Calculated properties

Crystal	Symmetry	Case	Method	Remark	Result	measured
BaCa2Pd9	R-3m	-	DFT (r2SCAN)	-	ε<sub>1</sub> at 633 nm -3.5; dielectric loss factor ε″ at 633 nm wavelength 22	-
Pd/GaAs junction, Pd(001) on GaAs(001), with S_As at the interface	-	0.78×10¹⁴ cm⁻²	DFT (r2SCAN)	the reference site may not be converged; an idealized interface; this method failed its lab check on Si and Ge	ΔE<sub>seg</sub> (GaAs bulk → interface) -0.99 eV	-
rhombohedral Na<sub>3</sub>Tl<sub>3</sub>CdCl<sub>8</sub>	R-3m, #166	-	r²SCAN+rVV10	-	average Bader charge of Na 0.88 e; average Bader charge of Tl 0.73 e; average Bader charge of Cd 1.21 e; average Bader charge of Cl -0.76 e	-
hexagonal TaReSi	P-62m, #189	-	hybrid DFT (HSE06)	doubtful: it includes the strain energy of another functional's geometry	formation energy from the elements -0.59 eV per atom	-
trigonal Sr<sub>3</sub>Cu<sub>4</sub>As<sub>4</sub>	P-3m1, #164	-	DFT (r2SCAN)	-	shear elastic modulus 31.9 GPa; elastic modulus 82.6 GPa; Poisson coefficient 0.29; mass density 5.72 g/cm³; incompressibility K 65.8 GPa; universal anisotropic index 0.46	-
beta-beryllium oxide	-	O-site F (F<sub>O</sub>), at the chemical potential limit most favorable to the defect	r²SCAN with HSE06 band edges	-	defect formation energy ΔH<sub>D</sub>,q (q = +1, E<sub>F</sub> = E<sub>V</sub>) -4.06 eV; defect formation energy ΔH<sub>D</sub>,q (q = 0, E<sub>F</sub> = E<sub>V</sub>) 3.93 eV; defect formation energy ΔH<sub>D</sub>,q (q = -1, E<sub>F</sub> = E<sub>V</sub>) 10.81 eV	-
orthorhombic CaHf<sub>7</sub>S<sub>12</sub>	Cmcm, #63	-	DFT (r2SCAN)	-	calculated E<sub>g</sub> 0.00 eV	-
monoclinic copper disulfide	C2/m, #12	-	DFT (r2SCAN)	-	shear elastic modulus 28.6 GPa; elastic modulus 76.8 GPa; Poisson coefficient 0.34; mass density 4.24 g/cm³; incompressibility K 77.8 GPa; universal anisotropic index 1.4	CuS2 (Pa-3): bulk modulus = 98.8 GPa (powder, X-ray diffraction to 7 GPa); CuS2 (pyrite type, Pa-3): density = 4.24 g/cm³
monoclinic zirconia	-	Zr-site Hf neighboring Zr-site Ga (Hf<sub>Zr</sub>–Ga<sub>Zr</sub>)	hybrid DFT (HSE06)	the host may rearrange around Ga_Zr–Hf_Zr(+2); shallow levels aren't counted	highest stable charge state q<sub>max</sub> 2 e	-
monoclinic PbAlO(AsO<sub>4</sub>)	C2/c, #15	-	r²SCAN shifted to the HSE06 gap	-	direct absorption edge (α = 1 μm⁻¹) 4.94 eV; calculated E<sub>onset</sub> − E<sub>g</sub> 0.39 eV; direct absorption edge (α = 10 μm⁻¹) 5.13 eV; linear absorption coefficient (direct transitions, 589 nm) 0.00 per μm; η<sub>max</sub> of an ideal 0.5 μm thick solar cell (direct transitions only) 0.0 %	-
cubic Ag<sub>4</sub>InBi	F-43m, #216	-	DFT (r2SCAN)	metallic, and in good metals electrons carry most of the heat	bulk modulus divided by modulus of rigidity 3.87; compressional wave velocity 3.21 km/s; shear-wave speed c<sub>s</sub> 1.41 km/s; average acoustic velocity 1.59 km/s; Debye characteristic temperature 172 K; glass limit of κ<sub>lat</sub> 0.44 W/m-K	-
orthorhombic In<sub>2</sub>MoTeO<sub>8</sub>	Cmmm, #65	-	DFT (r2SCAN)	-	fraction of incident sunlight absorbed by an opaque specimen 71 %; T<sub>lum</sub> (film thickness 10 nm) 89 %; hyperbolic window width 0.90 eV; mean imaginary part of the interband dielectric function from 800 to 2500 nm 7.3	-
tetragonal MgAu<sub>6</sub>	P4/mmm, #123	-	DFT (r2SCAN)	-	V/N 18.8 A^3/atom	-
triclinic TlWF<sub>6</sub>	P-1, #2	-	r²SCAN+U shifted to the HSE06 gap	-	calculated E<sub>onset</sub> − E<sub>g</sub> 2.31 eV; direct absorption edge (α = 10 μm⁻¹) 5.06 eV; linear absorption coefficient (direct transitions, 589 nm) 0.35 per μm; η<sub>max</sub> of an ideal 0.5 μm thick solar cell (direct transitions only) 2.2 %	-
Mg2LaAs2	P-3m1	+3% biaxial strain in the (0001) plane	DFT (PBEsol)	-	near-Fermi-level density of states (DOS, window half-width ≈ 0.2 eV) 0.436 states/eV per atom; mean biaxial stress (tension positive) 2.968 GPa	-
orthorhombic BaScF<sub>5</sub>	Immm, #71	-	hybrid DFT (HSE06)	-	calculated E<sub>g</sub> (direct) 8.98 eV; calculated energy gap including spin-orbit interaction 8.90 eV	-